Boltzmann equation in PET-MAD, on a structure that the potential relaxed and DFT didn't gives KRu4Sb9Te3 (R3, no. 146) (temperature: 300, grain: 50) an orientationally averaged κph at T = 300 K from the BTE with MLIP force constants of 7.17 W/mK, a MLIP-BTE lattice thermal conductivity κL in the best-conducting direction at 300 K of 7.67 W/mK, a lattice thermal conductivity along the least conductive direction at 300 K (BTE, machine-learned potential) of 6.92 W/mK, a ratio of maximum to minimum directional lattice thermal conductivity at 300 K from the Boltzmann transport equation with a machine learning interatomic potential of 1.11, an isotopically pure mean κL at 300 K (MLIP, BTE) of 7.28 W/mK and an average fractional linewidth Γ/ω at T = 300 K from the phonon BTE with an ML potential of 0.50 %.
Boltzmann equation in PET-MAD, on a structure that the potential relaxed and DFT didn't gives ZnNiO3 (R-3, no. 148) (temperature: 300) an orientationally averaged κph at T = 300 K from the BTE with MLIP force constants of 10.58 W/mK, a MLIP-BTE lattice thermal conductivity κL in the best-conducting direction at 300 K of 11.82 W/mK, a lattice thermal conductivity along the least conductive direction at 300 K (BTE, machine-learned potential) of 8.10 W/mK, a ratio of maximum to minimum directional lattice thermal conductivity at 300 K from the Boltzmann transport equation with a machine learning interatomic potential of 1.46, an isotopically pure mean κL at 300 K (MLIP, BTE) of 10.83 W/mK and an average fractional linewidth Γ/ω at T = 300 K from the phonon BTE with an ML potential of 1.29 %.
Boltzmann equation in PET-MAD, on a structure that the potential relaxed and DFT didn't gives Hg2SnSiAs4 (I-4) (temperature: 300) (remark: without scattering by electrons) an orientationally averaged κph at T = 300 K from the BTE with MLIP force constants of 2.08 W/mK, a MLIP-BTE lattice thermal conductivity κL in the best-conducting direction at 300 K of 2.08 W/mK, a lattice thermal conductivity along the least conductive direction at 300 K (BTE, machine-learned potential) of 2.07 W/mK, a ratio of maximum to minimum directional lattice thermal conductivity at 300 K from the Boltzmann transport equation with a machine learning interatomic potential of 1.01, an isotopically pure mean κL at 300 K (MLIP, BTE) of 2.09 W/mK and a phonon thermal conductivity along a at 300 K from the BTE with MLIP force constants of 2.08 W/mK.
Boltzmann equation in PET-MAD, on a structure that the potential relaxed and DFT didn't predicts that CdSnSb2 (I-42d, no. 122) (temperature: 300) has an orientationally averaged κph at T = 300 K from the BTE with MLIP force constants of 7.25 W/mK, a MLIP-BTE lattice thermal conductivity κL in the best-conducting direction at 300 K of 7.46 W/mK, a lattice thermal conductivity along the least conductive direction at 300 K (BTE, machine-learned potential) of 7.15 W/mK, a ratio of maximum to minimum directional lattice thermal conductivity at 300 K from the Boltzmann transport equation with a machine learning interatomic potential of 1.04, an isotopically pure mean κL at 300 K (MLIP, BTE) of 7.33 W/mK and an average fractional linewidth Γ/ω at T = 300 K from the phonon BTE with an ML potential of 1.36 %.
Boltzmann equation in PET-MAD, on a structure that the potential relaxed and DFT didn't gives Li4SrCa2Si2N6 (C2/m) (temperature: 300) an orientationally averaged κph at T = 300 K from the BTE with MLIP force constants of 3.29 W/mK, a MLIP-BTE lattice thermal conductivity κL in the best-conducting direction at 300 K of 3.94 W/mK, a lattice thermal conductivity along the least conductive direction at 300 K (BTE, machine-learned potential) of 2.72 W/mK, a ratio of maximum to minimum directional lattice thermal conductivity at 300 K from the Boltzmann transport equation with a machine learning interatomic potential of 1.44, an isotopically pure mean κL at 300 K (MLIP, BTE) of 3.34 W/mK and an average fractional linewidth Γ/ω at T = 300 K from the phonon BTE with an ML potential of 2.40 %.
Boltzmann equation in PET-MAD, on a structure that the potential relaxed and DFT didn't predicts that BaBe2PdTe4 (Pmmm) (temperature: 300) has an orientationally averaged κph at T = 300 K from the BTE with MLIP force constants of 5.93 W/mK, a MLIP-BTE lattice thermal conductivity κL in the best-conducting direction at 300 K of 8.97 W/mK, a lattice thermal conductivity along the least conductive direction at 300 K (BTE, machine-learned potential) of 2.78 W/mK, a ratio of maximum to minimum directional lattice thermal conductivity at 300 K from the Boltzmann transport equation with a machine learning interatomic potential of 3.22, an isotopically pure mean κL at 300 K (MLIP, BTE) of 6.17 W/mK and an average fractional linewidth Γ/ω at T = 300 K from the phonon BTE with an ML potential of 0.98 %.
Experimentally, SnS2 (P-3m1) has a thermal conductivity of 3.45 W/(m K) (nanostructure, 16 nm, in the basal plane, 295 K, microfabricated thermoelectric measurement platform). Boltzmann equation in PET-MAD, on a structure that the potential relaxed and DFT didn't predicts that SnS2 (Fd-3m, no. 227) (temperature: 300) has an orientationally averaged κph at T = 300 K from the BTE with MLIP force constants of 6.57 W/mK, a MLIP-BTE lattice thermal conductivity κL in the best-conducting direction at 300 K of 6.57 W/mK, a lattice thermal conductivity along the least conductive direction at 300 K (BTE, machine-learned potential) of 6.57 W/mK, a ratio of maximum to minimum directional lattice thermal conductivity at 300 K from the Boltzmann transport equation with a machine learning interatomic potential of 1.00, an isotopically pure mean κL at 300 K (MLIP, BTE) of 6.71 W/mK and an average fractional linewidth Γ/ω at T = 300 K from the phonon BTE with an ML potential of 1.90 %.
Boltzmann equation in PET-OMat, on a structure that the potential relaxed and DFT didn't predicts that PbCuGe2O6 (Pbca, no. 61) (temperature: 300) has an orientationally averaged κph at T = 300 K from the BTE with MLIP force constants of 1.03 W/mK, a MLIP-BTE lattice thermal conductivity κL in the best-conducting direction at 300 K of 1.40 W/mK, a lattice thermal conductivity along the least conductive direction at 300 K (BTE, machine-learned potential) of 0.71 W/mK, a ratio of maximum to minimum directional lattice thermal conductivity at 300 K from the Boltzmann transport equation with a machine learning interatomic potential of 1.96, an isotopically pure mean κL at 300 K (MLIP, BTE) of 1.04 W/mK and an average fractional linewidth Γ/ω at T = 300 K from the phonon BTE with an ML potential of 4.82 %.